Pt2CdGa (P4/mmm) by HSE (remark: without LO-TO splitting) → highest zone-center phonon frequency 216 cm-1
BaBi2O5 (Cmcm) by r²SCAN (remark: has imaginary modes; without LO-TO splitting) → highest zone-center phonon frequency 504 cm-1
wurtzite BeTe, at 4 GPa by PET-OMat-S (machine-learned potential) (remark: without LO-TO splitting) → highest zone-center phonon frequency 544 cm-1; vs measured: BeTe (F-43m): highest zone-centre phonon 461 cm⁻¹ (film, Raman scattering)
tetragonal Cs₂Li₄Br₅Cl (No. 121) by r²SCAN (remark: without LO-TO splitting) → highest zone-center phonon frequency 375 cm-1
tetragonal Fe₅Ni₄ (No. 139) by r²SCAN (remark: without LO-TO splitting) → highest zone-center phonon frequency 285 cm-1
rutile SnO₂ (No. 136), +1.6% axial strain in the [110] direction by GGA-PBEsol (remark: without LO-TO splitting) → highest zone-center phonon frequency 720 cm-1; vs measured: unstrained SnO2 (rutile, P42/mnm): highest zone-centre phonon 779.5 cm⁻¹ (powder, 80 K, Raman spectroscopy)
trigonal SnTaGe₂ (No. 156) by GGA-PBEsol (remark: without LO-TO splitting) → highest zone-center phonon frequency 293 cm-1
monoclinic Al₄Se₃S₃ (No. 8), +0.5% axial strain in the [001] direction by HSE06+D3(BJ) (remark: without LO-TO splitting) → highest zone-center phonon frequency 525 cm-1
tetragonal Cs₃RbS₂ (No. 115) by optPBE-vdW (remark: without LO-TO splitting) → highest zone-center phonon frequency 172 cm-1
orthorhombic W₄Ru₂CoCu (No. 38) by PET-OMat-S (machine-learned potential) (remark: without LO-TO splitting) → highest zone-center phonon frequency 247 cm-1
tetragonal MnGaGe (No. 129), under biaxial strain of -3.6% in the (100) plane by PET-OMat-S (machine-learned potential) (remark: without LO-TO splitting) → highest zone-center phonon frequency 290 cm-1
tetragonal Ga₂GeSe (No. 122), at 8 GPa by MACE-MPA-0+D3(BJ) (machine-learned potential) (remark: without LO-TO splitting) → highest zone-center phonon frequency 314 cm-1
hexagonal Ti₄InSnC₂ (No. 187) by GGA-PBEsol (remark: without LO-TO splitting) → highest zone-center phonon frequency 639 cm-1
Na2BaPbO4 (I-42m) by r²SCAN (remark: without LO-TO splitting) → highest zone-center phonon frequency 554 cm-1
Sc4HfTiCo6 (I4/mmm) by GGA-PBEsol (remark: without LO-TO splitting) → highest zone-center phonon frequency 300 cm-1
YScC (P2/m), +1.6% uniaxial strain along [010] by PET-OMat-S (machine-learned potential) (remark: without LO-TO splitting) → highest zone-center phonon frequency 507 cm-1
tetragonal ZnGeAs₂ (No. 115) by r²SCAN (remark: without LO-TO splitting) → highest zone-center phonon frequency 284 cm-1; vs measured: ZnGeAs2 (I-42d): highest zone-centre phonon 276 cm⁻¹ (room-temperature micro-Raman)
Na3Ta2NbO9 (Cmmm) by SevenNet-l3i5 (machine-learned potential) (remark: without LO-TO splitting) → highest zone-center phonon frequency 879 cm-1
rhombohedral HfNb₃O₆ (No. 148) by MACE-MPA-0 (machine-learned potential) (remark: without LO-TO splitting) → highest zone-center phonon frequency 661 cm-1
Ta5Pt (C2/m) by EAM (force field) (remark: without LO-TO splitting) → highest zone-center phonon frequency 163 cm-1
monoclinic Si₄Ge₃Sn (No. 8) by r²SCAN (remark: without LO-TO splitting) → highest zone-center phonon frequency 500 cm-1
cubic C₁₄H₂₄Cl₁₂MnN₈Nb₆ (No. 225) by r²SCAN+rVV10 (remark: without LO-TO splitting) → highest zone-center phonon frequency 3172 cm-1
orthorhombic Zr₂TiO₆ (No. 60) by r²SCAN (remark: without LO-TO splitting) → highest zone-center phonon frequency 843 cm-1
tetragonal Hf₅Mg (No. 123) by HISS (remark: without LO-TO splitting) → highest zone-center phonon frequency 240 cm-1
Rb2KTlBr4 (P2/m), on the lattice of Rb2KTlI4 by GGA-PBEsol (remark: without LO-TO splitting) → highest zone-center phonon frequency 88 cm-1
orthorhombic CsAuZnSe₂ (No. 67) by GGA-PBEsol (remark: without LO-TO splitting) → highest zone-center phonon frequency 230 cm-1
In2Ga4As3Sb3 (P3m1) by GGA-PBEsol (remark: without LO-TO splitting) → highest zone-center phonon frequency 249 cm-1
InGaS2 (I4/mcm) by HSE (remark: without LO-TO splitting) → highest zone-center phonon frequency 401 cm-1
Li2Al2SSe3 (C2) by PET-OMAD-S (machine-learned potential) (remark: without LO-TO splitting) → highest zone-center phonon frequency 406 cm-1
rhombohedral CuSnCl₆ (No. 148) by r²SCAN (remark: without LO-TO splitting) → highest zone-center phonon frequency 301 cm-1
orthorhombic BaGa₂Se₂Te₂ (No. 66) by r²SCAN (remark: without LO-TO splitting) → highest zone-center phonon frequency 263 cm-1
rhombohedral TlUF₆ (No. 148) by SevenNet-0 (machine-learned potential) (remark: without LO-TO splitting) → highest zone-center phonon frequency 551 cm-1